Simulation summary

* LuBiSe3 (C2/m): r2SCAN+rVV10 E_f -1.21 eV/atom
* CuNbS2 (R3m): PBEsol E_f -0.87 eV/atom
* W2Ru2Al11 (P-1): PBE E_f -0.34 eV/atom
* Y3Si2F (P-4m2): PBE E_f -1.20 eV/atom
* MgZn3Se4 (P-43m): PBEsol E_f -0.79 eV/atom
* Sn12As2P7 (P3m1): r2SCAN E_f 0.00 eV/atom
* TiBe2B2 (P-3m1): r2SCAN E_f -0.12 eV/atom
* MgAu2IrO4 (P2/m): r2SCAN E_f -1.08 eV/atom
* Sr2PdO3 (Immm): HSE06 E_f -2.13 eV/atom
* MgPt (P4/mmm): r2SCAN E_f -0.92 eV/atom; vs experiment: MgPt (P213): formation enthalpy = -157 kJ/mol, or -0.816 eV per atom (at 298 K, by solution calorimetry)
* Ni2MnF6 (P42/mnm): PBE+U E_f -2.56 eV/atom
* HfTaC2 (P4/mmm), 1/1 SL: r2SCAN E_f -0.96 eV/atom
* SnSi3C2Ge2 (Pm): RPBE (remark: doubtful: it includes the strain energy of another functional's geometry) E_f 0.41 eV/atom
* Sr2Fe2F10·H2O (Cmce): r2SCAN+U E_f -2.96 eV/atom
* AcSn2Br7 (Pm): r2SCAN+rVV10 E_f -1.43 eV/atom
* K2AlF5 (potassium pentafluoroaluminate) (P4/mmm): r2SCAN E_f -3.52 eV/atom
* AgAl3 (I4/mmm): PET-OMat-S (machine-learned potential) E_f 0.04 eV/atom
* Na2LiF3 (C2/m): r2SCAN E_f -2.98 eV/atom
* TlNbO3 (thallium niobate) (R-3): r2SCAN+U+rVV10 E_f -2.37 eV/atom
* Li2Zn2AsP (P-4m2), 2/2 SL: PBEsol E_f -0.52 eV/atom
* Cu4SBr2 (P21): r2SCAN+D4 E_f -0.25 eV/atom
* La2Pt3Bi (P21/m), non-spin-polarized: PBE E_f -0.95 eV/atom
* leucite (KAlSi2O6) (I41/a): r2SCAN+rVV10 E_f -3.06 eV/atom; vs experiment: formation enthalpy = -3034.2 kJ/mol (leucite, 298 K)
* CrTiO3 (Cc): r2SCAN+U+rVV10 E_f -2.76 eV/atom